{"compound": "SnTiS3Se", "space_group": "Pm", "system": "at 4 GPa", "method": "PBEsol+DMFT", "electronic specific-heat coefficient γ [mJ/(mol K²)]": 2.880}
{"compound": "Ga3AuZr4", "space_group": "Pmm2", "method": "r²SCAN", "energy above the convex hull [meV/atom]": 47, "cohesion energy [eV per atom]": 4.98, "DOS at EF [per eV per atom]": 0.79, "band-structure Sommerfeld coefficient γ_band [mJ/(mol K²)]": 14.88, "ρ_calc [g/cm³]": 8.14, "formation enthalpy with spin-orbit coupling [eV per atom]": -0.664}
{"compound": "HgCdTe2", "space_group": "P3m1", "method": "r2SCAN+rVV10", "entropy of lattice vibrations at 50 K [J/(mol K)]": 53.2, "entropy of lattice vibrations at 100 K [J/(mol K)]": 103.2, "entropy of lattice vibrations at 200 K [J/(mol K)]": 166.0, "entropy of lattice vibrations at 298 K [J/(mol K)]": 204.4, "entropy of lattice vibrations at 600 K [J/(mol K)]": 273.6, "entropy of lattice vibrations at 1000 K [J/(mol K)]": 324.4}
{"compound": "Au3Cu4CoRu", "space_group": "Imm2", "method": "PBEsol+DMFT", "electronic specific-heat coefficient γ [mJ/(mol K²)]": 144.27}
{"compound": "Pd6Ba5Ge6", "space_group": "Im-3m", "method": "r²SCAN", "energy above the convex hull [meV/atom]": 72, "cohesion energy [eV per atom]": 4.13, "DOS at EF [per eV per atom]": 0.43, "band-structure Sommerfeld coefficient γ_band [mJ/(mol K²)]": 17.2, "ρ_calc [g/cm³]": 7.09}
{"compound": "AlPd2Y", "space_group": "P63/mmc", "method": "PBEsol+DMFT", "electronic specific-heat coefficient γ [mJ/(mol K²)]": 4.896}
{"compound": "tetragonal yttrium oxide fluoride (YOF)", "method": "r²SCAN", "volume V at T = 300 K [A^3/atom]": 13.55, "crystal density (300 K) [g/cm³]": 5.06, "bulk modulus without zero-point or thermal effects [GPa]": 136, "bulk modulus (0 K) [GPa]": 132, "bulk modulus (300 K) [GPa]": 128, "constant-pressure heat capacity at 300 K [J/(mol K)]": 63.6, "lab value": "YOF (R-3m): volume = 13.10 Å³/atom (diffraction); YOF (phase not stated): density = 5.18 g/cm³"}
{"compound": "Pd-substituted AuAl (1 of 12 Au sites)", "method": "r²SCAN", "relative volume change upon formation from the pure elements [%]": 2.79, "heat of formation [eV/atom]": -0.4431, "energy relative to competing phases [eV/atom]": 0.0057}
{"compound": "MoCr2Ge", "space_group": "P42/mmc", "method": "r²SCAN", "energy above the convex hull [meV/atom]": 76, "cohesion energy [eV per atom]": 4.12, "DOS at EF [per eV per atom]": 0.60, "band-structure Sommerfeld coefficient γ_band [mJ/(mol K²)]": 5.60, "ρ_calc [g/cm³]": 8.15}
{"compound": "Sn2TiZr3", "space_group": "Ibam", "method": "r²SCAN", "energy above the convex hull [meV/atom]": 34, "cohesion energy [eV per atom]": 5.24, "DOS at EF [per eV per atom]": 0.58, "band-structure Sommerfeld coefficient γ_band [mJ/(mol K²)]": 8.28, "ρ_calc [g/cm³]": 7.00, "formation enthalpy with spin-orbit coupling [eV per atom]": -0.528}
{"compound": "GaZn2La4", "space_group": "R-3m", "method": "r²SCAN", "energy above the convex hull [meV/atom]": 97, "cohesion energy [eV per atom]": 3.38, "DOS at EF [per eV per atom]": 0.89, "band-structure Sommerfeld coefficient γ_band [mJ/(mol K²)]": 14.63, "ρ_calc [g/cm³]": 6.20}
{"compound": "TiGeSe", "space_group": "P4/nmm", "system": "-0.5% uniaxial strain along [100]", "method": "PBEsol+DMFT", "electronic specific-heat coefficient γ [mJ/(mol K²)]": 1.488}